Simulation summary

crystal  symmetry  system  functional  remark  result  measured
Ni6ZnGa8  R-3  -  DFT (r2SCAN)  -  shear modulus 74 GPa; Young's modulus 189 GPa  -
I-Cu2WSe4  -  at 600 K  r²SCAN+rVV10  -  lattice thermal conductivity (a) 2.8 W/(m K); lattice thermal conductivity (b) 2.8 W/(m K); lattice thermal conductivity (c) 0.64 W/(m K)  -
Ca4Ag2AuZn  R-3m  -  DFT (r2SCAN)  -  electrons per atom (filled shells, Ag 4d) 9.9; band centre from the Fermi level (filled shells, Ag 4d) -5.01 eV; electrons per atom (filled shells, Au 5d) 9.8; band centre from the Fermi level (filled shells, Au 5d) -4.65 eV; electrons per atom (filled shells, Zn 3d) 10; band centre from the Fermi level (filled shells, Zn 3d) -7.23 eV  -
Mg3PdGa2Al3  P-62m  -  SevenNet-0 (machine-learned potential)  without LO-TO splitting  highest zone-center phonon 266 cm⁻¹  -
K2BiNpO6  Fm-3m  -  DFT (r2SCAN)  -  energy above hull 36 meV/atom; cohesive energy 4.74 eV/atom; density 6.35 g/cm³; formation energy with spin-orbit coupling -2.185 eV/atom  -
SrMg2P2  I4/mmm  -  TASK  -  hole mass (harmonic mean over directions) 0.509 m_e  -
trigonal SnS2 (0001) deposited on hexagonal GaS (0001)  -  -  r²SCAN+rVV10  -  work of separation 0.272 J/m²; shortest distance across 3.72 Å; interface dipole 0.0125 eV  -
Ti6Sn2N  P-3m1  -  DFT (r2SCAN)  -  shear modulus 43 GPa; Young's modulus 117 GPa  -
rutile GeO2  P42/mnm  N-vacancy pair (NO–VO)  hybrid DFT (HSE06)  N_O–v_O(+4) may not be converged; N_O(+5) can rearrange into a lower defect; N_O(+5) may not be converged; the host may rearrange around N_O(+5)  binding energy (positive if they attract) (Fermi level at the valence band's top) -1.03 eV  -
LaMgPt2Al  I-4m2  -  DFT (r2SCAN)  -  plasma frequency 4.73 eV; rms Fermi velocity 5.74 ×10⁵ m/s; resistivity times mean free path 13.3 ×10⁻¹⁶ Ω m²; lowest plasma frequency 4.08 eV; highest plasma frequency 5.03 eV; resistivity times mean free path along best axis 11.3 ×10⁻¹⁶ Ω m²  -
zircon-type YAsO4  I41/amd  -  r²SCAN for the defects, against the other code's G0W0 band edges  -  p-type doping limit above G0W0's valence-band top 1.88 eV; n-type doping limit below G0W0's conduction-band bottom 0.91 eV  -
Y2WCoSi2C  Cm  -  DFT (r2SCAN)  -  elastic constant (C11) 243 GPa; elastic constant (C12) 81.7 GPa; elastic constant (C13) 76.5 GPa; elastic constant (C22) 184 GPa; elastic constant (C23) 116 GPa; elastic constant (C33) 203 GPa  -
W5Pt  Cmmm  -  DFT (PBEsol)  -  density 19.76 g/cm³; mean distance to the nearest neighbour 2.705 Å; lattice constant a 4.322 Å; lattice constant b 12.99 Å; lattice constant c 3.337 Å; mean distance from the W site to its first shell of neighbours 2.890 Å  -
ZnInGaO4  R3m  Ga-site vanadium  DD-RSH-CAM  -  zero phonon line (hole capture at charge 0) 2.71 eV; relaxation energy (hole capture at charge 0) 1.33 eV; mean phonon energy (hole capture at charge 0) 78 meV; lower bound on the Huang Rhys factor (hole capture at charge 0) 17.0; emission peak if radiative (hole capture at charge 0) 1.38 eV  -
Ba3ZnON2  P4/mmm  negative charge carriers (e⁻)  HSE06 + SOC  -  Seebeck coefficient at 600 K (doping 1e+18 per cm³) -586 μV/K; Seebeck coefficient at 600 K (doping 1e+19 per cm³) -389 μV/K; Seebeck coefficient at 600 K (doping 1e+20 per cm³) -200 μV/K; Seebeck coefficient at 600 K (doping 1e+21 per cm³) -65 μV/K  -
Sr2ScPd4Sn3  P-4m2  -  DFT (r2SCAN)  -  shear modulus 22.1 GPa; Young's modulus 60.8 GPa; Poisson ratio 0.37; density 7.18 g/cm³; hydrostatic bulk modulus 80.1 GPa; universal anisotropy index 0.28  -
C15H18N2O2S  P-1  C vacancy defect (VC), site 2i at 0.37 0.86 0.6, in equilibrium with the phases into which the crystal would decompose  r²SCAN+rVV10 with HSE06 band edges  -  formation energy with Fermi level in mid gap 0.22 eV  -
MnRhAs(11-21) surface  P-62m  top layer RhAs, then Mn  DFT (r2SCAN)  -  work function 4.6 eV  -
CrNiIr6  P4/mmm  -  DFT (r2SCAN)  -  electrons per atom (filled shells, Cr 3d) 5.0; band centre from the Fermi level (filled shells, Cr 3d) -2.53 eV; electrons per atom (filled shells, Ni 3d) 8.7; band centre from the Fermi level (filled shells, Ni 3d) -2.39 eV; electrons per atom (filled shells, Ir 5d) 7.9; band centre from the Fermi level (filled shells, Ir 5d) -3.71 eV  -
MnAu3  P63/mmc  -  r²SCAN+DMFT at 600 K with a fixed double counting, paramagnetic  -  paramagnet's gap by DMFT 0.0 eV; largest instantaneous local moment along one axis by DMFT 4.01 μB; paramagnet's largest lasting local moment along one axis by DMFT 3.90 μB  -
Sc3MgAg  Cmcm  -  DFT (r2SCAN)  -  shear modulus 31.0 GPa; Young's modulus 79.8 GPa; Poisson ratio 0.29; density 4.01 g/cm³; hydrostatic bulk modulus 63.2 GPa; universal anisotropy index 2.0  -
Ca2Au5Si2  P4/mmm  -  DFT (r2SCAN)  -  bulk modulus 91 GPa  -
RuIr3O8  Immm  99Ru Mössbauer spectrum  DFT (r2SCAN)  -  isomer shift against Ru metal (Ru) -0.29 mm/s; quadrupole coupling (Ru) 0.90 mm/s; field gradient Vzz (Ru) 11.6 ×10²¹ V/m²; field gradient's asymmetry (Ru) 0.90  -
BaTi4(PO4)6(10-11) surface  R-3  top layer O, then O, PO2 and Ti  DFT (r2SCAN)  -  filled surface states above valence top 1.76 eV; tensile surface stress averaged over directions 0.1 N/m  -
FrPd2O3  R-3m  -  r²SCAN shifted to the HSE06 gap  -  computed onset above band gap 0.28 eV; onset of direct absorption at 10 per μm 2.77 eV; direct absorption at 589 nm 0.00 per μm; efficiency of an ideal solar cell 0.5 μm thick by direct absorption 13.0 %  -
Y2Sc5Ni3  Cmc21  -  DFT (r2SCAN)  -  electrons per atom (filled shells, Y 4d) 2.2; band centre from the Fermi level (filled shells, Y 4d) -1.62 eV; electrons per atom (filled shells, Sc 3d) 1.8; band centre from the Fermi level (filled shells, Sc 3d) -1.37 eV; electrons per atom (filled shells, Ni 3d) 8.9; band centre from the Fermi level (filled shells, Ni 3d) -2.16 eV  -
amorphous GeAsTeSe (atomic ratio Ge:As:Te:Se = 18:39:28:15)  -  -  r²SCAN+rVV10  a learned potential made the glass  density 4.98 g/cm³  -
Ti2MnB6  R-3m  -  DFT (PBEsol)  -  lowest optical phonon at the zone centre (negative if imaginary) 201.4 cm⁻¹  -
Sr2BiScO6  P21/c  O-site F (FO), site 4e at 0.18 0.02 0.25, in the growth that favours it most  r²SCAN with HSE06 band edges  further charges may be stable  formation energy with Fermi level in mid gap 0.39 eV  -
B2 TiRu  -  -  DFT (r2SCAN)  -  volume 14 Å³ per atom  volume 14.42 Å³/atom (diffraction)
Li2BaGeTe4  I-42m  -  r²SCAN+rVV10  -  energy above hull 0.0 meV/atom; cohesive energy 3.46 eV/atom; density 4.81 g/cm³; formation energy with spin-orbit coupling -1.015 eV/atom  -
MgV3(P2O7)2  P21/c  -  r²SCAN+U  -  energy above hull 56 meV/atom; density 3.62 g/cm³  -